AlPdRuZn (F-43m) by r2SCAN -> energy above the hull (EAH) 75 meV/atom, cohesive energy per atom 4.45 eV/atom, DOS(EF) 0.32 per eV per atom, bare Sommerfeld coefficient 2.96 mJ/(mol K²), theoretical density 9.21 g cm⁻³
InMn2O5 (Cmcm) by r²SCAN+U -> energy above the hull (EAH) 100 meV/atom, DOS(EF) 0.10 per eV per atom, bare Sommerfeld coefficient 1.92 mJ/(mol K²), theoretical density 5.28 g cm⁻³
Ce4Mg5Ge6 (Cmc21) by r2SCAN -> energy above the hull (EAH) 0.0 meV/atom, cohesive energy per atom 3.88 eV/atom, DOS(EF) 0.25 per eV per atom, bare Sommerfeld coefficient 8.8 mJ/(mol K²), theoretical density 5.15 g cm⁻³
Nd2RhSi3 (P6/mmm) by r2SCAN -> energy above the hull (EAH) 0.0 meV/atom, DOS(EF) 0.39 per eV per atom, bare Sommerfeld coefficient 5.52 mJ/(mol K²), theoretical density 6.37 g cm⁻³
As4Hf2Ni4Ti (Pm) by r2SCAN -> energy above the hull (EAH) 0.0 meV/atom, cohesive energy per atom 5.11 eV/atom, DOS(EF) 0.15 per eV per atom, bare Sommerfeld coefficient 4.0 mJ/(mol K²), theoretical density 9.27 g cm⁻³, DFT+SOC formation energy -0.787 eV/atom
MnAg3Au12 (P4/mmm) by r2SCAN -> energy above the hull (EAH) 7 meV/atom, cohesive energy per atom 3.40 eV/atom, DOS(EF) 0.27 per eV per atom, bare Sommerfeld coefficient 10.4 mJ/(mol K²), theoretical density 16.42 g cm⁻³, DFT+SOC formation energy -0.099 eV/atom
AuCu3-type Al3Pu by r2SCAN -> energy above the hull (EAH) 19 meV/atom, cohesive energy per atom 3.87 eV/atom, DOS(EF) 0.80 per eV per atom, bare Sommerfeld coefficient 7.56 mJ/(mol K²), theoretical density 7.00 g cm⁻³, DFT+SOC formation energy -0.381 eV/atom; vs measured: density 6.862 g/cm³ (cubic, form stable above 1483 K, X-ray density); Al3Pu (9-layer polytype, R-3m): formation enthalpy -180.7 kJ/mol (solution calorimetry)
Dy2Zn17 (R-3m) by r2SCAN -> energy above the hull (EAH) 0.0 meV/atom, DOS(EF) 0.21 per eV per atom, bare Sommerfeld coefficient 9.3 mJ/(mol K²), theoretical density 8.16 g cm⁻³
Mn3Mo3N (Fd-3m) by r2SCAN -> energy above the hull (EAH) 34 meV/atom, cohesive energy per atom 4.66 eV/atom, DOS(EF) 0.40 per eV per atom, bare Sommerfeld coefficient 6.65 mJ/(mol K²), theoretical density 8.65 g cm⁻³
Mg3Sc12Zr (P4/mmm) by r2SCAN -> energy above the hull (EAH) 56 meV/atom, cohesive energy per atom 3.66 eV/atom, DOS(EF) 0.91 per eV per atom, bare Sommerfeld coefficient 34.4 mJ/(mol K²), theoretical density 2.99 g cm⁻³
Cs3F2Pa2Se5 (I4/mmm) by r²SCAN+rVV10 -> energy above the hull (EAH) 34 meV/atom, cohesive energy per atom 4.74 eV/atom, DOS(EF) 0.93 per eV per atom, bare Sommerfeld coefficient 26.3 mJ/(mol K²), theoretical density 5.31 g cm⁻³, DFT+SOC formation energy -2.132 eV/atom
CoNiTi2 (P4/mmm) by r2SCAN -> energy above the hull (EAH) 47 meV/atom, cohesive energy per atom 5.04 eV/atom, DOS(EF) 0.81 per eV per atom, bare Sommerfeld coefficient 7.60 mJ/(mol K²), theoretical density 6.63 g cm⁻³